Simulation summary

compound & symmetry & system & theory & remark & result & measured \\
\hline
trigonal Ga2 In1 N3 & P3m1 & - & GGA-PBEsol & - & G_VRH 79.67 GPa; Young's modulus (Voigt–Reuss–Hill average) 205.6 GPa; C11 286.6 GPa; C12 102.4 GPa; C13 87.48 GPa & - \\
monoclinic F6 Na1 W1 & C2/m & element: K & r2SCAN+U & - & avg. E_bind of interstitial K 3.06 eV per atom; average K intercalation voltage 3.06 V; volumetric swelling on potassium uptake 11.0 %; E_hull of the K-filled phase (that phase excluded from the hull) 11 meV atom⁻¹; abs(ΔV) per K atom added 14.7 Å^3 & - \\
triclinic Li₂TiSiO₅ (lithium titanium silicate) & P-1 & - & r2SCAN meta-GGA & - & modulus of rigidity (G) 49 GPa; Young's modulus 119 GPa & - \\
C15 ZrMo₂ & - & - & GGA-PBEsol & without LO-TO splitting & highest optical phonon frequency at Γ 334 1/cm & - \\
PtSe₂ (platinum diselenide) & - & 2D form, 2L, θ = 180°, Se aligned over a deeper Se atom & PET-OMAD-S+D3(BJ) (machine-learned potential) & - & adhesion energy between the two layers 0.837 J/m^2 & - \\
rhombohedral Ir2 Li4 Pd1 Pt2 & R-3m & - & r2SCAN+rVV10 & - & net magnetic moment μ 0.00 μ_B/atom & - \\
orthorhombic Rb6 Se2 Te1 & Immm & - & GGA-PBEsol & - & average distance from Te to its 8 nearest neighbors 3.600 Å & - \\
TiSi2GeO8 & P-1 & at 4 GPa & GW (G₀W₀@PBEsol) & - & calculated bandgap energy 3.97 eV & - \\
chalcopyrite lithium indium telluride & I-42d & - & G₀W₀@r2SCAN (with r2SCAN's spin-orbit coupling added) & - & calculated energy difference between the lowest direct and fundamental quasiparticle gaps (G₀W₀ including spin–orbit coupling) 0.00 eV & - \\
trigonal Ba1 Mg2 Sb2 & P-3m1 & external pressure of 1.5 GPa & GGA-PBEsol & - & wavenumber of the lowest-lying optical phonon at the Brillouin zone centre (negative if imaginary) 72.69 1/cm; mean phonon thermal conductivity κph at a temperature of 300 K 7.627 W/m·K; phonon thermal conductivity perpendicular to the c-axis at 300 K 7.756 W/m·K; κL along the c axis at 300 K 7.370 W/m·K; isotropic average of the lattice thermal conductivity tensor at 300 K in the absence of isotopic disorder 7.784 W/m·K & - \\
monoclinic Li3 Se4 Sn1 Tl1 & P2 & - & r2SCAN meta-GGA & - & crystallographic density Dx 4.22 g/cm^3; ΔE vs. competing phases 46 meV atom⁻¹; atomisation energy per atom 3.16 eV per atom & - \\
Sr2ZnSi2O7 & P-421m & species: O2 & r2SCAN meta-GGA & - & decomposition energy per O₂ released 7.08 eV per molecule; first-step weight loss due to O₂ release 3.9 % & - \\
Cs2RbCuS2 & P42/mnm & - & r2SCAN+rVV10 & - & formation energy from the elements -1.00 eV per atom & - \\
orthorhombic Br1 Cl1 Hg1 & P2₁2₁2₁ & - & r2SCAN+rVV10 & - & cell volume per atom 30.1 A^3/atom & - \\
tetragonal Ag1 K1 Te1 & P4/nmm & - & r2SCAN, of the electrons alone, at long wavelengths & - & n_max − n_min 0.290; refractive index (RI) 2.443 & - \\
trigonal Mo1 N3 Tc1 W3 & P3m1 & - & r2SCAN meta-GGA & - & crystallographic density Dx 14.31 g/cm^3; atomisation energy per atom 6.60 eV per atom; Fermi-level density of states 0.32 per eV per atom & - \\
trigonal Au1 In1 Pd2 & P-3m1 & - & PET-OMAD-S (machine-learned potential) & - & formation energy from the elements -0.22 eV per atom & - \\
triclinic As1 H7 Si7 & P1 & - & HSE06 hybrid DFT & - & calculated lowest direct bandgap 2.71 eV & - \\
orthorhombic As1 Ga2 In1 P2 & Imm2 & silicon on the arsenic site (Si_As), 1/5 substitution & MACE-MPA-0 (machine-learned potential) & - & energy of substitution 1.02 eV & - \\
beta-Sn3N4 & P63/m & - & SCAN & - & calculated Eg^dir 0.428 eV & Sn3N4 (γ, spinel, Fd-3m): band gap 1.55 eV \\
rhombohedral RbSnBr₃ (rubidium tin bromide) & R-3 & - & HSE06 hybrid DFT & - & calculated bandgap energy 3.84 eV & - \\
tetragonal H2 Hf2 Pd1 & I4/mmm & - & r2SCAN meta-GGA & - & maximum zone-center phonon frequency without the nonanalytic correction 1209 1/cm; lowest optic-mode frequency ω_opt,min 99 1/cm; hydrogen vibration frequency with the remaining atoms frozen 1150 1/cm & - \\
triclinic Ag1 Au1 O8 Se2 & P1 & - & r2SCAN+rVV10 & - & orientation-averaged dn/dp 22.80 10⁻³ per GPa; maximum stress-optic coefficient 68.91 per TPa; largest longitudinal-mode acousto-optic figure of merit 68.3 10⁻¹⁵ s³/kg; maximum Brillouin figure of merit n⁷p²/(ρv) 1781.7 10⁻⁹ m² s/kg & - \\
orthorhombic Co2 F7 Na1 Sr1 & Imma & element: Na & r2SCAN meta-GGA & - & mean binding energy of sodium in the compound 4.39 eV per atom; average voltage for full Na extraction 4.39 V; volume change upon sodium uptake relative to the sodium-free structure 1.6 %; energy above competing phases after complete Na removal 61 meV atom⁻¹; specific energy as a positive electrode material in sodium cells 326 Wh/kg & - \\
tetragonal ordered Ga₀.₅Al₀.₅N & P4/mmm & [110] axis strained uniaxially by -1.5% & revPBE+D3(BJ) & - & calculated Eg^dir 2.480 eV & - \\
atokite (Pd₃Sn) & - & - & GGA-PBE & - & cell volume per atom 16.5 A^3/atom & volume 15.61 Å³/atom (diffraction) \\
cubic Ac1 Sb1 & Fm-3m & - & r2SCAN+rVV10 & - & cell volume per atom 38.8 A^3/atom & - \\
rhombohedral Ga1 In1 S1 Se1 & R3m & 2D form, 2-layer-thick film & SevenNet-0+D3(BJ) (machine-learned potential) & - & cleaving energy 0.30 J/m^2 & - \\
rhombohedral Co1 Ni2 Y1 & R-3m & - & GGA-PBEsol & - & formation energy from the elements -0.30 eV per atom & - \\
cubic Au2 Mg1 Sc1 & Fm-3m & - & GGA-PBEsol & - & cell volume per atom 18.0 A^3/atom & - \\
cubic NiSbS (nickel antimony sulfide) & P2₁3 & - & r2SCAN+rVV10 & - & calculated bandgap energy 0.00 eV & band gap 0 eV (metallic, no gap) \\
orthorhombic Cs1 F4 Ti1 & Cmcm & - & r2SCAN meta-GGA & - & crystallographic density Dx 3.78 g/cm^3; ΔE vs. competing phases 19 meV atom⁻¹; atomisation energy per atom 4.99 eV per atom & - \\